Simulation summary

When Cs2PaUSe6 (cesium protactinium uranium selenide) [Fm-3m] is calculated with r2SCAN+rVV10, the VB1–VB2 splitting in the spin channel of the VBM is 0.00 eV. We ran r2SCAN+rVV10 on La2BiTe (lanthanum bismuth telluride) [R-3m] and found that its Bader volume averaged over La sites is 25.0 Å³, its Bader volume averaged over Bi sites is 46.1 Å³ and its Bader volume averaged over Te sites is 44.0 Å³. When K4 P2 Pd1 S8 [P-1] is calculated with r2SCAN+SOC, the valence-band spin splitting Δ_v is 0.00 meV, the α (VB spin splitting) is 0.00 eV Å, the conduction band spin-splitting energy is 0.00 meV and the coefficient α of the linear-in-k spin splitting in the conduction band is 0.00 eV Å. As measured, Pb3(PO4)2 (C2/c) has a volume of 13.93 Å³/atom (diffraction). We ran r2SCAN+rVV10 on β-Pb3(PO4)2 [R-3m] and found that its volume is 13.3 A^3/atom.